Calculated properties

r2SCAN meta-GGA run on orthorhombic strontium uranate finished: energy above the hull (EAH) = 19 meV/atom, E_coh per atom = 6.54 eV/atom, mass density = 7.22 g/cm3, formation energy per atom including spin-orbit coupling = -3.469 eV/atom; vs expt.: formation enthalpy -1990.8 kJ/mol (β, 298 K)
r2SCAN meta-GGA run on Nb3Mo2Ru intermetallic (space group No. 65), (0 1 0)-oriented surface, 6.7 Å thick film finished: vacuum work function = 4.6 eV
r2SCAN meta-GGA run on Ru2TiSi (space group Fm-3m) finished: G-modulus = 149 GPa, tensile modulus = 377 GPa, Poisson coefficient = 0.26, mass density = 8.72 g/cm3, incompressibility K = 266 GPa, universal anisotropy index (5G_V/G_R + K_V/K_R − 6) = 0.08
r2SCAN meta-GGA run on yttrium aluminum silicide Y2AlSi (space group No. 26) finished: Fermi-level DOS projected onto Y 4d orbitals (per eV per Y atom) = 0.57, Fermi-level DOS projected onto Al 3p orbitals (per eV per Al atom) = 0.21, Fermi-level DOS projected onto Si 3p orbitals (per eV per Si atom) = 0.095
r²SCAN+U run on FePO4 (space group P6422) finished: largest sphere-integrated spin magnetic moment = 3.85 μB; vs expt.: FePO4 (Pnma): ordered moment 4.15 μB (for Fe, at 2 K, by neutron diffraction, on a powder)
HSE06 hybrid DFT run on selenium disulfide (SeS2) (space group No. 5) finished: calculated electronic band gap = 2.3 eV
DFT (PBEsol) run on Ti2VRu6Ge3 (space group I4/mmm) finished: bulk elastic modulus = 256 GPa
r2SCAN meta-GGA run on SrSi2B2O8 (space group Pnma) finished: net spin moment = 0.0 μB per atom
r2SCAN meta-GGA run on NiPd6Cu2 intermetallic (space group No. 69) finished: formation enthalpy = -0.1 eV/atom
r²SCAN+rVV10 with HSE06 band edges run on Se3 Si1 Sn1 (space group No. 14), Se self-interstitial (Se_{i}), growth conditions giving the lowest defect formation energy finished: midgap formation energy = 0.91 eV
r²SCAN+rVV10 run on lithium barium tin selenide Li2BaSnSe4 (space group No. 121) finished: V_zz(Li) = 0.176 ×10²¹ V/m², Li quadrupolar asymmetry parameter η_Q = 0.00, size of the Li NMR quadrupolar coupling C_Q = 0.170 MHz, highest nuclear quadrupole resonance frequency of lithium = 0.085 MHz, V_zz(Ba) = -1.13 ×10²¹ V/m², Ba quadrupolar asymmetry parameter η_Q = 0.00
HISS run on Au4Ag2Li2Cd intermetallic (space group No. 12) finished: mean atomic volume = 17 Å³ per atom
r²SCAN shifted to the HSE06 gap run on F1 O4 P1 Ti1 (space group No. 15) finished: index of refraction at 589 nm along a principal axis tilted 58° from a = 1.80, index of refraction along b at a wavelength of 589 nm = 1.98, RI at 589 nm (29° from the c axis) = 2.01
r2SCAN meta-GGA run on strontium manganese palladium germanide Sr2MnPd3Ge4 (space group No. 115) finished: formation enthalpy = -0.6 eV/atom
r2SCAN meta-GGA run on La3ScMg2 intermetallic (space group No. 123) finished: CIELAB lightness L* = 81, a* value = 2, b* = 1, CIELAB chroma C* = 2
r2SCAN meta-GGA run on strontium palladium platinum silicide Sr2PdPt3Si4 (space group No. 115) (remark: metallic, and in good metals electrons carry most of the heat) finished: bulk-to-shear modulus ratio = 2.60, longitudinal acoustic velocity = 4.57 km s⁻¹, transverse wave speed c_T = 2.30 km s⁻¹, mean sound velocity v_m = 2.58 km s⁻¹, θ_Debye = 292 K, minimal lattice thermal conductivity (k_min) = 0.73 W m⁻¹ K⁻¹